Computed values

[r2SCAN+rVV10] monoclinic Tl3In2Br6 in C2/m: unscreened plasma energy of free electrons = 1.87 eV, least unscreened plasma energy over polarisations = 0.09 eV, lowest plasmon = 0.96 eV, interband onset = 2.91 eV, width of clear window above plasmon = 1.95 eV, sunlight absorbed by an opaque piece = 79 %
[vdW-DF-cx] L10 PtHg: longitudinal speed of sound = 3.47 km/s, transverse speed of sound = 1.47 km/s, Debye temperature = 190 K; vs measured: PtHg (tetragonally distorted cubic, P4/mmm): Debye temperature 206 K (from recoil-free fraction, two-phase PtHg + Hg2Pt sample, 199Hg Mössbauer spectroscopy)
[r2SCAN+rVV10] R-3m SrZrN2(10-14) on Cmcm SnSe(010): work of separation = 0.793 J/m², shortest distance across = 2.12 Å, interface dipole = -1.28 eV
[r2SCAN] monoclinic MgIn2HfN4 in P2/m: volume = 11.8 Å³/atom
[TPSSh] orthorhombic GaAs in Cmc21: computed band gap = 1.15 eV; vs measured: GaAs (phase not stated): band gap 1.4 eV (cesiated surface)
[r2SCAN] crystalline Ta3W on amorphous ZrO2 (remark: a learned potential made the glass; this method failed its lab check): effective work function = 3.616 eV
[r2SCAN] cubic Rb2LiScF6 in Fm-3m, in the Rb2LiGaF6 lattice: lowest optical phonon at the zone centre (negative if imaginary) = 113.4 cm⁻¹, mean electronic relative permittivity = 2.281, long-wavelength refractive index (mean over directions) = 1.510, birefringence (extraordinary less ordinary index) = 0.000
[r2SCAN+rVV10] monoclinic Rb3CeY2S6 in C2/m: magnetisation = 0.035 T
[HSE06] rhombohedral LuScN2 in R-3m: computed least direct gap = 1.73 eV
[SevenNet-l3i5 (machine-learned potential)] CaCdMo2O8 in I-4: elastic constant C44 = 16.68 GPa, Poisson's ratio (Hill average) = 0.371, longitudinal speed of sound in a polycrystal = 4.743 km/s, transverse speed of sound in a polycrystal = 2.146 km/s, elastic Debye temperature = 303.7 K
[r2SCAN+rVV10] triclinic C15H17AgN2O2S in P-1: bulk over shear modulus = 1.88, longitudinal sound speed = 3.48 km/s, transverse sound speed = 1.94 km/s, mean sound speed = 2.16 km/s, Debye temperature = 302 K, minimum lattice thermal conductivity = 0.91 W/(m K)
[r2SCAN+rVV10] LiAlP2S6 in bilayer form: normal stiffness = 44.8 GPa/nm, shear stiffness = 13.9 GPa/nm, gap between the layers' outermost nuclei = 2.929 Å
[vdW-DF2] bcc U: volume = 24.0 Å³/atom; vs measured: volume 22.03 Å³/atom (diffraction)
[r2SCAN] AgZn14Al in Amm2: elastic constant (C11) = 53.5 GPa, elastic constant (C12) = 68.8 GPa, elastic constant (C13) = 65.2 GPa, elastic constant (C22) = 193 GPa, elastic constant (C23) = 58.8 GPa, elastic constant (C33) = 190 GPa
[r2SCAN] monoclinic BaPdIn in C2/m: electrons per atom (filled shells, Ba 5p) = 6.0, band centre from the Fermi level (filled shells, Ba 5p) = -13.88 eV, electrons per atom (filled shells, Pd 4d) = 9.5, band centre from the Fermi level (filled shells, Pd 4d) = -2.84 eV, electrons per atom (filled shells, In 5s) = 1.5, band centre from the Fermi level (filled shells, In 5s) = -5.27 eV
[r2SCAN+rVV10] rhombohedral YZrN2 in R-3m: density = 6.61 g/cm³, energy above competing phases = -9 meV/atom, cohesive energy = 7.03 eV/atom, states at Fermi level = 0.23 per eV per atom